{"compound": "ordered Ca3Ga0.5Al0.5(100) surface", "space_group": "I4/mmm", "system": "13.1-Å-thick slab", "method": "vdW-DF3-opt1", "work function [eV]": 3.13}
{"compound": "wurtzite CdTe", "system": "-1% [0001] uniaxial strain", "method": "optB88-vdW", "remark": "without LO-TO splitting", "top optical phonon [cm-1]": 141, "observed": "unstrained CdTe (F-43m): highest zone-centre phonon = 141 cm⁻¹ (Raman scattering)"}
{"compound": "CuSO4", "system": "free-standing 2D crystal", "method": "HSEsol", "ionization energy [eV]": 9.08}
{"compound": "TaRh6Pt5", "space_group": "Cmmm", "system": "Au-on-Pt substitution (site 2 of 3), on 1 of 15 sublattice sites", "method": "PBEsol", "substitution energy [eV]": 0.83}
{"compound": "Ti2Ni9In", "space_group": "P4/mmm", "method": "r2SCAN", "states at the Fermi level [per eV per atom]": 0.49}
{"compound": "BaPd2S4", "space_group": "P21/m", "system": "H interstitial", "method": "HSE06", "transition level above valence band (+1/-1) [eV]": 1.33, "transition level below conduction band (+1/-1) [eV]": 0.45}
{"compound": "MgPd8Cu2", "space_group": "C2/m", "method": "r2SCAN", "elastic constant (C44) [GPa]": 79.2, "elastic constant (C55) [GPa]": 30.9, "elastic constant (C66) [GPa]": 83.9, "elastic constant (C15) [GPa]": -21.4, "elastic constant (C25) [GPa]": 8.9, "elastic constant (C35) [GPa]": 16.3}
{"compound": "BaAs2S4", "space_group": "P1", "method": "r²SCAN+rVV10", "electron density of states mass [m_e]": 3.1, "effective density of conduction states at 300 K [per cm³]": 1.4e+20, "distance to the next conduction band [eV]": 0.23, "hole mass [m_e]": 1.2, "hole density of states mass [m_e]": 2.3, "effective density of valence states at 300 K [per cm³]": 8.5e+19}
{"compound": "Cr8Ga4CN3", "space_group": "P63/mmc", "method": "r2SCAN", "bulk modulus [GPa]": 143}
{"compound": "La3CO2", "space_group": "Fddd", "method": "HSE06", "computed band gap [eV]": 0.00}
{"compound": "Na4Pd3PaO8", "space_group": "C2/m", "method": "HSE06", "sizes of the largest moments within atomic spheres (O) [μB]": 0.27, "sizes of the largest moments within atomic spheres (Pd) [μB]": 0.19}
{"compound": "MgAgAuAl", "space_group": "F-43m", "method": "r2SCAN", "states at the Fermi level [per eV per atom]": 0.22}
{"compound": "Au8GeSb2", "space_group": "C2/m", "method": "r2SCAN", "mean Bader basin volume (Au) [Å³]": 20.5, "mean Bader basin volume (Ge) [Å³]": 13.8, "mean Bader basin volume (Sb) [Å³]": 21.8}
{"compound": "stannite-type Cu2ZnGeS4", "system": "Ru-on-Cu substitution", "method": "the study of a defect (r²SCAN, against HSE06's band edges)", "defect's formation energy in mid-gap, under the growth that favours it [eV]": 2.70}
{"compound": "SrAu4Zn6", "space_group": "P-6m2", "method": "r2SCAN", "states at the Fermi level per eV per atom of its element (Sr 4d)": 0.72, "states at the Fermi level per eV per atom of its element (Au 5d)": 0.070, "states at the Fermi level per eV per atom of its element (Zn 3d)": 0.007}
{"compound": "Li2SrO2", "space_group": "Pnma", "method": "an estimate of Ce³⁺'s light (r²SCAN+U ΔSCF and a learned potential's force constants)", "estimated Stokes shift of Ce³⁺ [eV]": 0.46, "estimated width of each of Ce³⁺'s two emission bands at 300 K [meV]": 272}
{"compound": "VFe2Ni", "space_group": "P4/mmm", "method": "r²SCAN + SOC", "orbital moments (spins along c, V) [μB]": -0.012, "orbital moments (spins along c, Ni) [μB]": 0.010, "orbital moments (spins along a, V) [μB]": -0.019, "orbital moments (spins along a, Ni) [μB]": 0.014}
{"compound": "MgGa2PbN4", "space_group": "I-42m", "method": "vdW-DF-cx", "computed smallest direct gap [eV]": 0.650}
{"compound": "GeZnSiOx glass (Ge:Zn:Si = 82:13:5)", "method": "r²SCAN+rVV10", "remark": "a learned potential made the glass", "density [g/cm³]": 3.871, "Young's modulus [GPa]": 48.764, "mean coordination of the cations": 4.144, "mean bond length [Å]": 1.786, "formation energy [eV/atom]": -1.751}
{"compound": "OsGa3", "space_group": "P42/mnm", "method": "r2SCAN", "bulk modulus [GPa]": 136}
{"compound": "F-43m SiGe(110)/Fd-3m Ge(110) interface", "method": "r²SCAN+rVV10 with HSE06 band edges", "valence offset (film less substrate) [eV]": -0.454, "conduction offset (film less substrate) [eV]": -0.116}
{"compound": "CuIn2AsSe2", "space_group": "I-4m2", "method": "HSE06 + SOC", "mean electron mass [m_e]": 0.06}
{"compound": "I-42d CuInSe2(110) on I-42d CuGaTe2(110)", "method": "r²SCAN+rVV10 with dielectric-dependent hybrid r²SCAN band edges", "remark": "this method missed its lab check", "conduction offset (film less substrate) [eV]": -0.85}
{"compound": "ZnSnAs2", "space_group": "R3m", "method": "r²SCAN+rVV10", "states at Fermi level with spin-orbit coupling [per eV per atom]": 0.017}